At the r2SCAN level, the (001) surface of Ba4B2ON4 [Cmce] (ending in Ba over 2 N, from the bulk band edges) shows a CBM depth below vacuum of 0.24 eV.

According to HSE06, the point defect Ag_{Cu} (next to 8 Cu) in D03 Cu₃Al (substituted fraction x = 1/24) has a density of states N(E) averaged over approximately E_F ± 0.4 eV of 0.228 states/eV per atom.

According to PBEsol, wurtzite GaSb has a theoretical band-gap energy of 0.00 eV. As measured, GaSb (P63mc) has a band gap of 0.84 eV (nanostructure, monochromated valence EELS onset).

At the r2SCAN+rVV10 level, Ag₂ZnSnTe₂S₂ [Fmm2, #42] (calculated at 300 K) shows a lattice thermal conductivity along the a axis of 1.5 W/(m K), a lattice contribution to the b-axis thermal conductivity of 1.2 W/(m K) and a lattice part of the thermal conductivity along c of 0.63 W/(m K).